Computed values

## Mg2GeO4 (P-3m1)
DFT (r2SCAN) results
remark: without LO-TO splitting
top zone-centre optical mode: 802 1/cm
lab value: Mg2GeO4 (Fd-3m): highest zone-centre phonon 777 cm⁻¹ (powder, Raman)

## CsCaMnCl6 (C2), I_{Cl} (site 1 of 3), substitution level 1/18
hybrid DFT (HSE06) results
ΔE_sub: 0.91 eV

## Rb2HgF6 (Fm-3m)
hybrid DFT (HSE06) results
magnitude of the largest Hg magnetic moment within atomic spheres: 0.59 μ_B
magnitude of the largest F magnetic moment within atomic spheres: 0.24 μ_B

## RhPd14Pt (Amm2)
DFT (r2SCAN) results
NN Pd–Pd separation: 2.75 angstrom
first-neighbor distance r(Rh–Pd): 2.75 angstrom
first-neighbor distance r(Pd–Pt): 2.76 angstrom

## vertical MoSe2/InSe heterostructure of monolayers
HSE06 with r2SCAN's spin-orbit shift results
calculated bandgap of InSe: 2.39 eV
calculated bandgap of MoSe2: 1.79 eV

## Tm2NiSn6 (Cmmm), 119Sn Mössbauer spectrum
DFT (r2SCAN) results
mean IS (vs. CaSnO3 or SnO2): 2.06 mm/s

## Ti6SiC4 (Cmcm)
DFT (r2SCAN) results
volumetric mass density: 4.65 g/cc
energy above the convex hull of competing phases: 3 meV/atom
cohesive energy: 6.69 eV/atom
DOS(E_F): 0.30 per eV per atom

## Mg5Co6Al (Immm)
DFT (r2SCAN) results
polycrystalline P-wave velocity: 5.444 km s⁻¹
polycrystalline shear wave velocity: 3.086 km s⁻¹
Debye temperature derived from elastic moduli: 420.8 K

## KBeH3 (P21/c)
DFT (r2SCAN) results
first-neighbor distance r(Be–H): 1.41 angstrom
first-neighbor distance r(K–H): 2.76 angstrom

## chlorspodiosite (Ca2(PO4)Cl)
DFT (r2SCAN) results
C44: 39.9 GPa
C55: 36.2 GPa
C66: 45.8 GPa

## Rb2HfS3 (Cmcm)
r2SCAN+rVV10 results
principal component of the electric field gradient at the rubidium site: -3.37 ×10²¹ V/m²
quadrupole asymmetry parameter for rubidium: 0.81
magnitude of C_Q(Rb): 10.9 MHz
highest ν_NQR(Rb): 6.00 MHz
principal component of the electric field gradient at the hafnium site: 8.83 ×10²¹ V/m²
quadrupole asymmetry parameter for hafnium: 0.66

## CdMg3S2Te2 (Pm), (001)-plane biaxial strain: +1.5%, cell clamped out of plane
DFT-PBEsol results
calculated lowest direct band-gap energy E_dir: 0.896 eV

## Al2PN (I-42d)
DFT (r2SCAN) results
ΔH_f: -0.99 eV/atom

## TiMo3Si2 (Fmm2)
DFT (r2SCAN) results
V/N: 14.6 A^3/atom

## Ta9As2Te16 (P1), distant dopant pair
r2SCAN+D3(BJ) results
remark: doubtful: the cells may differ in a second way, such as a distortion that only some of them made, so their differences needn't come from the stated change
binding energy E_b of the defect pair (negative for attraction): 0.119 eV

## Li3Ce3PaSe8 (R-3m)
r2SCAN+rVV10 shifted to the HSE06 gap results
long-wavelength refractive index: 2.42
high-frequency dielectric constant: 5.84
RI at 589 nm: 2.53
birefringence Δn at long wavelengths: 0.156
birefringence Δn at 589 nm: 0.141
photon energy hν at the 1 per micron onset of direct absorption: 1.73 eV